GaYBa2Te5 (Cmc21, No. 36) was studied in G0W0 with the Wannier-Mott model (from r2SCAN) (remark: with the binding by the Wannier-Mott model), where its theoretical optical bandgap at the G0W0/BSE level equals 1.52 eV and its lowest zero-momentum exciton energy E_X (G0W0/BSE) equals 1.52 eV. As measured, it has a band gap of 1.08 eV (powder, diffuse reflectance). Within DFT-r2SCAN, ScZrAl (I4mm) is found to have an average volume per atom of 21 Å^3/atom. SrBON (P21/c) (at 300 K) was studied in DFT-r2SCAN, where its cubic anharmonic force as a percentage of the harmonic force at classical thermal displacements equals 13, its percentage contribution of four-phonon processes to the scattering of heat-carrying phonons equals 6 and its off-diagonal contribution to lattice thermal conductivity in percent equals 14. Within DFT-HSE06, mercury(II) orthoborate (R-3c, No. 167) is found to have a theoretical band gap energy E_g of the free-standing monolayer of 5.30 eV. Within DFT-r2SCAN, AmSc2Ra3O9 (P-3m1, No. 164) is found to have a Sc 3d electron count per atom (filled states) of 1.3, a centroid of the occupied Sc 3d PDOS (E_VBM = 0) of -2.34 eV, an Am 6d electron count per atom (filled states) of 1.7, a centroid of the occupied Am 6d PDOS (E_VBM = 0) of -3.62 eV, an Am 5f electron count per atom (filled states) of 5.8 and a centroid of the occupied Am 5f PDOS (E_VBM = 0) of -1.96 eV. Within r2SCAN+rVV10, ScTi2Sn (Cmcm) is found to have an average volume per atom of 20 Å^3/atom. Ga12BaGe4 (Im-3, No. 204) was studied in DFT-r2SCAN, where its average Ba Bader charge equals 1.25 e, its average Ga Bader charge equals 0.10 e and its average Ge Bader charge equals -0.61 e. Mg2Ag2Au3 (C2/m) was studied in DFT-r2SCAN, where its silver 4d density of states at the Fermi energy per eV per silver atom equals 0.030 and its gold 5d density of states at the Fermi energy per eV per gold atom equals 0.049.